We ran HSE06 on In$_3$AlSb$_3$As in Cm (-1.5% uniaxial strain along [100]) and found that its calculated energy gap is 0.47 eV.
When C12H11FeNO5S in P-1 is calculated with HSE06, the calculated energy gap is 3.90 eV.
When yttrium fluoroselenide (YSeF) in P$\bar{6}$m2 is calculated with DD-RSH-CAM+SOC, the calculated energy gap is 2.56 eV.
We ran HSE06 on HgGaTe$_2$I in Cm and found that its calculated energy gap is 1.66 eV.
We ran HSE06 on Mg$_3$WN$_4$ in Pmn2$_1$ and found that its calculated energy gap is 4.83 eV.
We ran GW (G0W0 from r2SCAN) on SrO$_3$ in Aea2 and found that its calculated energy gap is 5.84 eV.
We ran HSE12s on Si$_3$Ge$_2$Sn in I$\bar{4}$m2 and found that its calculated energy gap is 0.68 eV.
We ran HSE06 on AuClF in P$\bar{1}$ and found that its calculated energy gap is 2.08 eV.
When Y$_2$PdAg(110) surface in P4/mmm (19.8 Å film) is calculated with r2SCAN, the calculated energy gap is 0.00 eV.
When Ba5Ti2As6 in Pbam is calculated with HSE06, the calculated energy gap is 0.84 eV.
When Ti$_2$GaSb$_3$ in P$\bar{4}$m2 (on the lattice of Zr2GaSb3) is calculated with SCAN, the calculated energy gap is 0.00 eV.
We ran HSE06 on Tl$_2$PdF$_4$ in I4/mmm and found that its calculated energy gap is 3.32 eV.
When ZrPdSi in Pnma is calculated with r2SCAN, the calculated energy gap is 0.00 eV.
We ran HSE06 on Sc$_4$TiO$_4$Se$_4$(100) surface in C2/m (19.7 Å film) (remark: doubtful) and found that its calculated energy gap is 0.26 eV.
We ran r2SCAN on BaMg$_2$PtGa in P4/mmm and found that its calculated energy gap is 0.00 eV.
When BaSrPBr in R3m is calculated with DSH, the calculated energy gap is 2.81 eV.
When Ti2SnAsTe2 in P-4m2 is calculated with SCAN+rVV10, the calculated energy gap is 0.00 eV.
When BiCdInCl$_6$ in P$\bar{3}$1c is calculated with HSE06, the calculated energy gap is 3.54 eV.
When Nd$_3$Pt$_2$Al$_7$ in R$\bar{3}$m is calculated with r2SCAN (remark: 4f levels left out), the calculated energy gap is 0.00 eV.
When Ag$_3$SbO$_4$ in P$\bar{4}$3n is calculated with HSE12 (remark: doubtful), the calculated energy gap is 1.19 eV.
When VNO in I4$_1$md is calculated with rev-vdW-DF2, the calculated energy gap is 0.31 eV.
When MnCoP$_8$ in P$\bar{1}$ is calculated with HSE06, the calculated energy gap is 0.00 eV.
We ran r2SCAN0 on CsYCdSe3 in Cmcm (on the r2SCAN+rVV10 structure) and found that its calculated energy gap is 4.11 eV. Experimentally, it has an optical gap of 2.54 eV (for light along the 11.1 Å axis, at an unstated temperature, by optical absorption, on a single crystal).
We ran HSE06 on Na4SbO5 in I4 and found that its calculated energy gap is 0.75 eV.
We ran HSE06 on Au$_3$CuInBi in P3m1 (on the lattice of Ni3CuInBi) and found that its calculated energy gap is 0.00 eV.
When Rb$_2$CuTaS$_4$ in Fddd is calculated with r2SCAN+rVV10, the calculated energy gap is 2.59 eV.
We ran HSE06 on a thin (010)-oriented layer of La$_5$FeAg$_2$ (about 12 Å thick (on the ordered crystal's own axes), with Ce for the outermost La) and found that its calculated energy gap is 0.00 eV.
When NaLiAs$_2$S$_4$ in P1 is calculated with HSE06, the calculated energy gap is 2.09 eV.
When YScAu4Zn2 in R-3m is calculated with r2SCAN, the calculated energy gap is 0.00 eV.
We ran DD-RSH-CAM on BaBi$_2$HfO$_6$ in R3 and found that its calculated energy gap is 4.63 eV.
When SrCdOS in P6$_3$mc is calculated with HSE06, the calculated energy gap is 3.00 eV.
When LiCdInSe$_3$ in P1 is calculated with HSE06, the calculated energy gap is 2.02 eV.